First-principles data

Compound; Symmetry; Case; Theory; Remark; Result; lab value
Yb(CH3ON)2(HCO2)3; C2; -; r2SCAN; -; volume per atom 10 Å^3/atom; volume = 9.70 Å³/atom (293 K, diffraction)
Zn2RhZr3; P4/mmm; -; r2SCAN; -; g(EF) 0.46 per eV per atom; -
YPbLiCl6; P-31c; -; r²SCAN+rVV10; -; electron band mass 1.20 m₀; -
LiClO4; Pnma; -; r2SCAN; has imaginary modes; "softest phonon mode frequency (negative if unstable) -104 1/cm; maximum phonon frequency 1221 1/cm; highest Γ-point LO phonon wavenumber 1221 1/cm"; -
ReNbZr2S8; Imm2; uniaxial strain ∥ [001]: -1.5%; r²SCAN+D3(BJ); -; volume per atom 20 Å^3/atom; -
Ti5CSb3; P63/mcm; -; r2SCAN; -; "unscreened Drude ħω_p 2.00 eV; minimum Drude plasma frequency over polarization directions 1.79 eV; lowest-energy plasmon 17.40 eV; percentage of solar radiation absorbed by an opaque slab 47 %; luminous transmittance of a 10 nm thick film 22 %; hyperbolic bandwidth 0.00 eV"; -
Fd-3m Si(110) on Pm-3m LaAlO3(110); -; -; r²SCAN+rVV10 with HSE06 band edges; -; "Ev(Si) - Ev(LaAlO3) 4.40 eV; Ec(Si) - Ec(LaAlO3) 0.644 eV"; "the interface of LaAlO3 with Si: conduction band offset = 2.4 eV (LaAlO3's edge is the higher); the interface of Si with LaAlO3: valence band offset = 3.1 eV (Si's edge is the higher, film)"
NiAs-type ScTe; P63/mmc; -; r²SCAN+SOC; doubtful; average electron speed at the Fermi level 2.989 10⁵ m/s; -
Rb3Y2UTe6; C2/m; -; r²SCAN+rVV10 shifted to the HSE06 gap; -; "long-wavelength index of refraction 2.42; high-frequency dielectric constant 5.84; refractive index at a wavelength of 589 nm 2.37; zero-frequency electronic birefringence Δn(0) 0.191; optical birefringence at 589 nm 0.003; direct-transition absorption onset at α = 1 × 10⁴ cm⁻¹ 1.44 eV"; -
GaNbY; P4/nmm; -; r2SCAN; -; "unscreened Drude ħω_p 3.64 eV; minimum Drude plasma frequency over polarization directions 1.59 eV; lowest-energy plasmon 15.30 eV; −Re(ε)/Im(ε) at a wavelength of 633 nm 0.02; percentage of solar radiation absorbed by an opaque slab 44 %; luminous transmittance of a 10 nm thick film 26 %"; -
CuIrLa2; P2_1/m; (20-1) surface plane; r2SCAN; -; surface energy γ 0.8 J/m2; -
BiGaBa2As; P2_1/m; -; r²SCAN+rVV10; -; "normalized first moment of the occupied Bi 6s projected density of states about EF -11.03 eV; 6p-projected electron count per Bi site in the occupied bands 4.0; normalized first moment of the occupied Bi 6p projected density of states about EF -2.32 eV; 4s-projected electron count per As site in the occupied bands 1.7; normalized first moment of the occupied As 4s projected density of states about EF -10.28 eV; 4p-projected electron count per As site in the occupied bands 4.5"; -
Al6AuBa; P4/mmm; -; r2SCAN; -; "imaginary dielectric function ε2 (interband only) at 0.5 eV 43; imaginary dielectric function ε2 (interband only) at 0.75 eV 36; imaginary dielectric function ε2 (interband only) at 1 eV 32; imaginary dielectric function ε2 (interband only) at 1.25 eV 26; imaginary dielectric function ε2 (interband only) at 1.5 eV 19; imaginary dielectric function ε2 (interband only) at 2 eV 22"; -
face-centered cubic Pb(110)/rock-salt NiO(100) stack; -; -; r²SCAN+rVV10; this method failed a lab check: work of separation; work of separation (WoS) 0.761 J/m2; -
CdK2P2O7; C2/c; p-type transport; r²SCAN with spin–orbit coupling; -; "(PF/τ)_max (300 K) 6.1 ×10¹⁰ W/(m K² s); (PF/τ)_max (600 K) 12 ×10¹⁰ W/(m K² s); (PF/τ)_max (900 K) 14 ×10¹⁰ W/(m K² s)"; -
Y6GeTe3Se2; C2/m; -; r²SCAN+rVV10; metallic, and in good metals electrons carry most of the heat; "B/G 1.68; longitudinal elastic wave velocity (vl) 4.66 km s⁻¹; transverse acoustic velocity 2.68 km s⁻¹; Debye-averaged speed of sound 2.98 km s⁻¹; Debye characteristic temperature 297 K; minimal lattice thermal conductivity (k_min) 0.63 W/(m·K)"; -
trigonal CaCd2P2(10-11)/cubic ZrOS(100) stack; -; -; r²SCAN+rVV10; -; "work of separation (WoS) 1.27 J/m2; d_min (film–substrate) 2.30 Å; interfacial dipole energy 0.385 eV"; -
Zn0.1875Cd0.8125S0.9375Se0.0625/HgMgSe (Hg content 50%) interface grown on InP(001); -; -; HSE06 with spin–orbit coupling; -; "Ec(Hg0.5Mg0.5Se) - Ec(Zn0.1875Cd0.8125S0.9375Se0.0625) -0.296 eV; Ev(Zn0.1875Cd0.8125S0.9375Se0.0625) - Ev(Hg0.5Mg0.5Se) -0.452 eV; theoretical Eg(Zn0.1875Cd0.8125S0.9375Se0.0625) 2.105 eV; theoretical Eg(Hg0.5Mg0.5Se) 1.357 eV"; -
TaB2/InGaP2(001); -; -; r2SCAN; -; interfacial energy per unit area (γ_int) 0.93 J/m2; -
monoclinic TaLaO4; P2_1/c; 300 K; r2SCAN; -; "median mean free path (MFP) of heat-conducting phonons 8.5 nm; κ-weighted median phonon speed 2.3 km s⁻¹; κ-weighted median phonon relaxation time 3.8 ps"; -
β-SeO2; Pmc2_1; 300 K; r²SCAN+rVV10; -; median group speed of heat-carrying modes in the direction of best heat conduction 2.2 km s⁻¹; -
Mg2Gd3Sb3O14; R-3m; -; r2SCAN; -; volume per atom 12 Å^3/atom; -
Ga4Mg5Li2Te12; P1; -; derived from HSE06, and from the study of doping limits (r²SCAN, against HSE06's band edges); -; Fermi energy range ΔEF between the two doping limits 0.31 eV; -
Co6Ta4Hf2Si; R-3m; double counting: fixed, bands: r2scan, kelvin: 600; r²SCAN+DMFT at 600 K with a fixed double counting, paramagnetic; -; "DMFT-calculated electronic gap of the paramagnet 0.0 eV; correlation-induced mass enhancement calculated with DMFT 1.20; electronic specific heat coefficient γ per formula unit from dynamical mean-field theory 18.4 mJ/(mol K²); maximum persistent local magnetic moment along one axis in the paramagnetic state (DMFT) 0.10 Bohr magnetons; largest single-axis instantaneous local moment from dynamical mean-field theory 1.41 Bohr magnetons"; -